Compound & Symmetry & Case & Functional & Remark & Calculated bandgap [eV] & experiment \\
\hline
BiCdSbO6 & P312 & - & DFT-HSE06 & - & 2.37 & - \\
GaAlBaTe4 & No. 111 & - & HISS & - & 2.02 & - \\
GaNi & No. 63 & in the NbGa lattice & HISS & - & 0.00 & - \\
Pt3Ce3Sb4 & No. 220 & - & DFT-HSE06 & - & 0.80 & band gap = 0.08 eV \\
TiHf2N2 & No. 12 & - & DFT-HSE06 & - & 0.00 & - \\
AuFe2MnN & No. 123 & - & DFT-r2SCAN & - & 0.00 & - \\
Ca3SiO & Pm-3m & - & DFT-HSE06 & - & 0.46 & Ca3SiO (Pnma): band gap = 0.87 eV (powder, diffuse reflectance) \\
LuFeNO & P4/mmm & spins parallel & HISS & doubtful & 1.40 & - \\